Formula & Space group & System & Theory & Remark & Atomic volume [A^3/atom] & experiment \\
\hline
tetragonal Ba5InGa2 & I4/mcm & - & r2SCAN & - & 43 & - \\
tetragonal MgAgAu2 & I-4m2 & - & r2SCAN & - & 17 & - \\
CsGeI3 & R3m & - & revPBE+D3 & - & 42 & volume = 42.79 Å³/atom (293 K, diffraction) \\
orthorhombic Li2Sr2Ge3 & Cmcm & - & r2SCAN & - & 23 & - \\
orthorhombic CsYCdSe3 & Cmcm & - & r2SCAN & - & 32 & volume = 30.91 Å³/atom (153 K, diffraction) \\
tetragonal Ti4AlSb2 & I4/mcm & - & r2SCAN & - & 20 & - \\
Hf3Zn2Ga4 & C2/m & - & r2SCAN & - & 17 & - \\
Bi2CdI2 & R-3m & - & r²SCAN+D4 & - & 38 & - \\
monoclinic NaTi2BrCl8 & P21/m & - & r²SCAN+U+rVV10 & - & 25 & - \\
V6NiGe & Pm-3 & - & r2SCAN & - & 13 & - \\
trigonal RbLiZnO2 & P3m1 & - & PBEsol & - & 13 & - \\
SrCa4Se3 & I4mm & - & PBEsol & - & 31 & - \\
monoclinic FeNbO2F4 & P21/c & - & r²SCAN+U+rVV10 & - & 13 & - \\
cubic Cs2NaInH6 & Fm-3m & at a pressure of 1.5 GPa & r2SCAN & - & 16 & - \\
SrK2O2 & C2/m & - & r²SCAN+D3(BJ) & doubtful: it relaxed to a cell whose proportions differ from the given one's by over 8% & 20 & - \\
Na4Y3PuSe8 & R-3m & - & r²SCAN+rVV10 & - & 25 & - \\
monoclinic Ca3Zn4Al7 & C2/m & - & r2SCAN & - & 19 & - \\
BaHfTe2 & Cmcm & - & r2SCAN & - & 38 & - \\
trigonal NbMoSiC3 & P3m1 & P3m1 atomic arrangement with 43% mixed pairs & PET-OMat-S (machine-learned potential) & - & 13 & - \\
cubic Cu4Zn3Sn & Im-3m & - & r2SCAN & - & 14 & - \\
palmierite-type Ba3Nb2O8 & R-3m & -1% biaxial strain in the (10-10) plane & r2SCAN & - & 17 & unstrained Ba3Nb2O8 (R-3m): volume = 17.29 Å³/atom (diffraction) \\
Ga2Al3PBi4 & R3m & - & HSE06 & - & 29 & - \\
orthorhombic Zr8MoSn2 & Immm & - & r2SCAN & - & 22 & - \\
tetragonal La2Zn4SnGe3 & P-4m2 & - & r2SCAN & - & 21 & - \\